At the PBEsol, quasi-harmonic to first order, at constant pressure level, NaLi$_2$Br$_3$ (P$\bar{3}$m1, no. 164) shows a PBEsol specific heat at constant pressure at 300 K of 156.6 J/(mol K). At the PBEsol, quasi-harmonic to first order, at constant pressure, with the electrons' part, if any level, WC-type MoP shows a PBEsol specific heat at constant pressure at 300 K of 42.8 J/(mol K). According to PBEsol, quasi-harmonic to first order, at constant pressure, with the electrons' part, if any, LuScNi2B8 (Amm2) has a PBEsol specific heat at constant pressure at 300 K of 203 J/(mol K). According to PBEsol, quasi-harmonic to first order, at constant pressure, Ta$_2$NbN$_3$ (P$\bar{6}$2m, no. 189) has a PBEsol specific heat at constant pressure at 300 K of 111.6 J/(mol K). According to PBEsol, quasi-harmonic to first order, at constant pressure, with the electrons' part, if any, CuSi$_2$P$_2$ (I4$_1$/amd, no. 141) has a PBEsol specific heat at constant pressure at 300 K of 105.5 J/(mol K). According to PBEsol, quasi-harmonic to first order, at constant pressure, LaVTcB6 (Imm2) has a PBEsol specific heat at constant pressure at 300 K of 153.9 J/(mol K). According to PBEsol, quasi-harmonic to first order, at constant pressure, with the electrons' part, if any, Th$_5$SiBi$_3$ (P6$_3$/mcm, no. 193) has a PBEsol specific heat at constant pressure at 300 K of 225.9 J/(mol K). As measured, LaIrSi3 (I4mm) has a heat capacity of 106 J/(mol K) (BaNiSn3-type tetragonal, ceramic, 300 K, relaxation calorimetry). At the PBEsol, quasi-harmonic to first order, at constant pressure, with the electrons' part, if any level, LaIrSi3 (I4mm) shows a PBEsol specific heat at constant pressure at 300 K of 114.5 J/(mol K). At the PBEsol, quasi-harmonic to first order, at constant pressure level, RbOH (Cmc21) shows a PBEsol specific heat at constant pressure at 300 K of 56.7 J/(mol K). At the PBEsol, quasi-harmonic to first order, at constant pressure level, zinc blende Ge$_{0.5}$Si$_{0.5}$ shows a PBEsol specific heat at constant pressure at 300 K of 21.6 J/(mol K). At the PBEsol, quasi-harmonic to first order, at constant pressure level, PaB$_2$ (P6/mmm, no. 191) shows a PBEsol specific heat at constant pressure at 300 K of 53.7 J/(mol K). At the PBEsol, quasi-harmonic to first order, at constant pressure, with the electrons' part, if any level, TmMgZn$_2$ (Fm$\bar{3}$m, no. 225) shows a PBEsol specific heat at constant pressure at 300 K of 98.4 J/(mol K). At the PBEsol, quasi-harmonic to first order, at constant pressure, with the electrons' part, if any level, Ga3Al4Si3As6 (R3m) shows a PBEsol specific heat at constant pressure at 300 K of 358 J/(mol K). According to PBEsol, quasi-harmonic to first order, at constant pressure, with the electrons' part, if any, Li$_4$MnZr$_2$Br$_{12}$ (Cmmm, no. 65) has a PBEsol specific heat at constant pressure at 300 K of 473 J/(mol K). According to PBEsol, quasi-harmonic to first order, at constant pressure, with the electrons' part, if any, Ba$_4$Bi$_3$ (I$\bar{4}$3d, no. 220) has a PBEsol specific heat at constant pressure at 300 K of 181.3 J/(mol K). Experiment gives LuPO4 (I41/amd) a heat capacity of 99.72 J/(mol K) (298.15 K, fit to adiabatic and drop calorimetry). At the PBEsol, quasi-harmonic to first order, at constant pressure level, xenotime-type LuPO$_4$ shows a PBEsol specific heat at constant pressure at 300 K of 101.4 J/(mol K).